When ZnBiO2I [I4mm] is calculated with r²SCAN, the E_form is -1.18 eV per atom.
When intermetallic HfPd3Au2 [Cmmm] is calculated with r²SCAN, the mean interband ε″ (800–2500 nm) is 23.
When CaTmCuSe3 [Cmcm] is calculated with r²SCAN (remark: 4f levels left out), the hull distance is 0.0 meV per atom and the mass density is 6.21 g cm⁻³.
When pyrite-type SiN2 is calculated with r²SCAN, the hull distance is 375 meV per atom, the cohesive energy is 5.37 eV per atom and the mass density is 4.26 g cm⁻³.
When TaTeS3 [Ama2] is calculated with HSE, the E_form is -0.58 eV per atom.
When Ga(010) on HfO2(001) (baddeleyite structure) is calculated with r2SCAN+rVV10 with HSE06 band edges, the barrier height ΦBn is 1.37 eV.
We ran r²SCAN on lanthanum palladium platinum germanide (La2Pd4Pt2Ge) [I4/mmm] and found that its N(EF) is 0.34 per eV per atom.
We ran r²SCAN on Ca7H12Br2 [P-6] and found that its hull distance is 7 meV per atom, its cohesive energy is 3.07 eV per atom and its mass density is 2.62 g cm⁻³.
We ran r²SCAN on LaSc2Pd4Al [R-3m] and found that its rigidity modulus is 29.8 GPa, its Young's modulus is 80.1 GPa, its Poisson ratio (ν) is 0.34, its mass density is 7.29 g cm⁻³, its bulk modulus B is 79.4 GPa and its universal anisotropy index A^U is 0.63.
We ran r2SCAN+rVV10 on hexagonal Pt2B(0001) on TiO2(110) [P4_2/mnm] and found that its minimum interfacial distance is 2.10 Å and its interface dipole potential step ΔV is 0.289 eV.
We ran r²SCAN on tetragonal LaOF [P4/nmm] (at 600 K) and found that its median phonon MFP for thermal transport is 5.6 nm, its median phonon group velocity (heat-carrying modes) is 2.8 km/s and its median τph (heat carriers) is 2.1 ps.
We ran r2SCAN with HSE06 band edges on a N_S center in copper niobium sulfide (CuNbS3) [Pnma] (site 4c at 0.28 0.25 0.4, in the growth that favours it most) (remark: further charges may be stable) and found that its formation energy in the +1 charge state with the Fermi level at the valence band maximum is 2.67 eV and its formation energy in the -1 charge state with the Fermi level at the valence band maximum is 2.88 eV.
We ran HSE on a H_i[0] center in potassium metatantalate (KTaO3) [Cmmm] (30-atom cell) and found that its calculated width of the largest electronic gap close to EF is 3.683 eV and its calculated gap between the highest occupied and lowest unoccupied levels is 0.000 eV. Experiment gives undoped KTaO3 (Pm-3m) a band gap of 3.5 eV (powder, diffuse reflectance).
When Ba3La4O9 [R3] is calculated with r²SCAN, the per-atom electron population of the occupied O(2p) states is 5.0 and the occupied O 2p band centre relative to the VBM is -1.17 eV.
When TlGdOSe [P4/nmm] is calculated with HSE, the calculated direct band gap is 1.63 eV.
We ran r2SCAN+U on NiTe2O5 [Pnma] and found that its hull distance is 8 meV per atom, its mass density is 5.68 g cm⁻³ and its formation energy per atom including spin-orbit coupling is -1.190 eV per atom. As measured, it has a density of 5.71 g/cm³ (single crystal).
We ran HSE06 with spin–orbit coupling on n-type carriers in bromine(I) chloride (BrCl) [Cmcm] and found that its thermopower at 300 K for a doping level of 1e+18 cm⁻³ is -679 μV/K, its thermopower at 300 K for a doping level of 1e+19 cm⁻³ is -481 μV/K, its thermopower at 300 K for a doping level of 1e+20 cm⁻³ is -292 μV/K and its thermopower at 300 K for a doping level of 1e+21 cm⁻³ is -146 μV/K.
When RbBa4Sb3O [I4/mcm] (at 600 K) is calculated with r2SCAN+rVV10, the median phonon MFP for thermal transport is 9.2 nm, the median phonon group velocity (heat-carrying modes) is 1.7 km/s and the median τph (heat carriers) is 5.6 ps.
We ran evGW0@r2SCAN on sodium telluride (NaTe) [R3m] and found that its calculated minimum direct energy gap is 1.722 eV.
We ran r²SCAN on MnPd7 [Fm-3m] and found that its unscreened Drude plasma energy is 6.18 eV, its lowest plasmon energy ħω_pl is 7.93 eV, its localised surface plasmon Q factor (−ε1/ε2) for 633 nm light is 0.84, its solar absorptance of an opaque sample is 28 %, its daylight transmittance of a 10 nm film is 27 % and its mean interband ε″ (800–2500 nm) is 40.
When In(SeO3)F [P21/m] is calculated with r²SCAN, the electric field gradient Vzz at In is 4.01 ×10²¹ V/m², the ηQ(In) is 0.56, the magnitude of CQ(In) is 74.8 MHz, the highest In NQR frequency is 12.1 MHz, the electric field gradient Vzz at Se is -34.3 ×10²¹ V/m² and the ηQ(Se) is 0.16.
We ran r2SCAN+rVV10 on C8H15NO6 [P1] and found that its hull distance is 116 meV per atom, its cohesive energy is 4.53 eV per atom and its mass density is 1.47 g cm⁻³.
We ran r²SCAN on a neutral S vacancy in In2CuMnS4 [I-42m] (32-atom cell) and found that its mean outward relaxation of the nearest neighbours around the defect is -0.218 Å and its greatest distance moved by any host atom is 0.755 Å.
When Mo vacancy in 2H-MoS2 [P63/mmc] (in the growth that favours it most) is calculated with r2SCAN+rVV10 with HSE06 band edges (remark: The perfect crystal gains by a distortion that a defect or a carrier set off in another calculation, so it is probably unstable at 0 K, and these numbers are for the undistorted form), the formation energy in the +2 charge state with the Fermi level at the valence band maximum is 5.03 eV, the formation energy in the +1 charge state with the Fermi level at the valence band maximum is 4.87 eV, the formation energy in the 0 charge state with the Fermi level at the valence band maximum is 4.61 eV, the formation energy in the -2 charge state with the Fermi level at the valence band maximum is 5.67 eV, the formation energy in the -3 charge state with the Fermi level at the valence band maximum is 7.10 eV and the formation energy in the -4 charge state with the Fermi level at the valence band maximum is 8.91 eV.
We ran r²SCAN on calcium palladium phosphide (Ca4Pd5P5) [Cmcm] and found that its rigidity modulus is 41.9 GPa, its Young's modulus is 110 GPa, its Poisson ratio (ν) is 0.32, its mass density is 5.40 g cm⁻³, its bulk modulus B is 95.2 GPa and its universal anisotropy index A^U is 0.31.
We ran GGA-PBEsol on a Lu_Sc center (site 1 of 3) in intermetallic Sc5RuAu4 [P4/mmm] (5% Lu) (remark: doubtful: the k-mesh, or the interpolation on it, may be too coarse) and found that its near-Fermi-level density of states (DOS, window half-width ≈ 0.4 eV) is 0.714 states/eV per atom.
We ran HSE on CsRbHCl [R3m] (+0.8% biaxial strain in the (0001) plane) and found that its (0001) out-of-plane strain is -0.646 %.
We ran r²SCAN on intermetallic La4Rh3 [I-43d] and found that its atomic volume is 25.9 Å^3/atom. When it is measured, the volume is 25.70 Å³/atom (diffraction).
When tantalum boride (Ta3B4) [Immm] is calculated with r²SCAN, the phonon cutoff frequency is 787 cm^-1, the first moment of the normalized phonon density of states is 416 cm^-1, the first-moment Debye temperature is 797 K, the max. phononic bandgap width is 240 cm^-1, the zero-point energy correction is 77.3 meV per atom and the specific heat cv at 298 K is 0.209 J/g·K.
When ordered ScGa0.2Al0.8 [P4/mmm] is calculated with r²SCAN, the absorption cross section per unit volume of a small sphere in water from 400 to 700 nm is 14 μm²/μm³ and the absorption cross section per unit volume of a small sphere in water from 700 to 1350 nm is 3.0 μm²/μm³.
We ran GGA-PBEsol on AgCu2Al [Ama2] and found that its min. optical phonon freq. at Γ (imag. as negative) is 85.49 cm^-1, its electron-phonon coupling constant λ is 0.310 and its electronic MFP λe (T = 300 K) is 16.01 nm.
When La2RuIr3Sb4 [P-4m2] is calculated with r²SCAN, the mean Bader basin volume V_Bader of La is 21.9 Å^3, the mean Bader basin volume V_Bader of Ru is 20.5 Å^3, the mean Bader basin volume V_Bader of Ir is 23.9 Å^3 and the mean Bader basin volume V_Bader of Sb is 20.4 Å^3.